Computed values

Rb2Na4P6O18·6H2O in P-1
functional: r2SCAN meta-GGA
V/N: 11.8 Å3/atom
measured: volume = 11.93 Å³/atom (diffraction)

Hf2NbV5S12 in P1, +3.6% biaxial strain in the (001) plane
functional: HSE06 hybrid DFT
V/N: 20.9 Å3/atom

CdSi(As1−xPx)2 (x = 0.25) in I-42d, statistically disordered mixed crystal
functional: r2SCAN meta-GGA
V/N: 23.2 Å3/atom

VFeCo2 in P4/mmm
functional: r2SCAN meta-GGA
V/N: 11.3 Å3/atom

Ti2FePdBi2 in I-42d, at 2.5 GPa
functional: MACE-MPA-0+D3(BJ) (machine-learned potential)
V/N: 18.3 Å3/atom

Ru7Al in P-6m2
functional: DFT (PBEsol)
V/N: 13.4 Å3/atom

YAl in Cmcm
functional: r2SCAN meta-GGA
V/N: 23.5 Å3/atom

1T-PdSe2 in P-3m1
functional: r2SCAN meta-GGA
V/N: 20.5 Å3/atom
measured: PdSe2 (Pbca): volume = 21.20 Å³/atom (diffraction)

Co2PdSn4 in R-3m
functional: r2SCAN meta-GGA
V/N: 18.8 Å3/atom

TiNbNi in Ima2
functional: SevenNet-0 (machine-learned potential)
V/N: 15.3 Å3/atom

NdFeAl4 in Pmma
functional: r2SCAN meta-GGA
V/N: 17.9 Å3/atom

Sr2CuO3 in Immm
functional: r2SCAN+U
V/N: 14.5 Å3/atom
measured: volume = 14.54 Å³/atom (diffraction)

Ti4Al in Imma
functional: r2SCAN meta-GGA
V/N: 16.9 Å3/atom

Sr20BiAu7O32 in Fmm2, no spin
functional: r2SCANh
V/N: 15.2 Å3/atom

PbCdS2 in P3m1
functional: r2SCAN meta-GGA
V/N: 30.0 Å3/atom

LiIn3As2S2 in P-4m2
functional: PET-MAD-S 1.6 (machine-learned potential)
V/N: 25.5 Å3/atom

Bi2Te2S in Pnma
functional: r2SCAN+rVV10
V/N: 31.2 Å3/atom
measured: Bi2Te2S (R-3m): volume = 32.48 Å³/atom (diffraction)

MgZnBe2Se4 in Pmn21
functional: r2SCAN meta-GGA
V/N: 20.7 Å3/atom

CsLi2AsO4 in I-42m
functional: DFT (PBEsol)
V/N: 14.6 Å3/atom

Cd2SeTe in P-4m2
functional: r2SCAN meta-GGA
V/N: 32.0 Å3/atom

YAH (YAlO3)
functional: r2SCAN meta-GGA
V/N: 11.8 Å3/atom
measured: volume = 12.34 Å³/atom (diffraction)

Cs2PuBr4 in I4/mmm
functional: r2SCAN+U
V/N: 45.3 Å3/atom

NiCu6Sn in P4/nmm
functional: r2SCAN meta-GGA
V/N: 12.5 Å3/atom

In2NbVO8 in P2
functional: r2SCAN meta-GGA
V/N: 11.6 Å3/atom

La6MgAg in I4/mmm
functional: r2SCAN meta-GGA
V/N: 34.2 Å3/atom

Sc3Ni3LiZn2Al3 in Imm2
functional: vdW-DF2
V/N: 15.7 Å3/atom

Hf3Nb2Ga3 in P63/mcm
functional: r2SCAN meta-GGA
V/N: 18.4 Å3/atom
measured: volume = 18.30 Å³/atom (diffraction)

Rb4Mg3H10 in Cmce
functional: r2SCAN meta-GGA
V/N: 16.7 Å3/atom

Ag3Mn3VS8 in R-3m
functional: PET-OMat-S (machine-learned potential)
V/N: 18.2 Å3/atom

In2Al3GaAs4P2 in Cm, at 4 GPa
functional: GFN1-xTB (tight binding)
V/N: 21.8 Å3/atom

RbTl2HoBr6 in R3
functional: r2SCAN+rVV10
V/N: 37.5 Å3/atom

TiPt2Se3S3 in R-3, 2 + 2 superlattice
functional: r2SCAN+D3(BJ)
V/N: 20.7 Å3/atom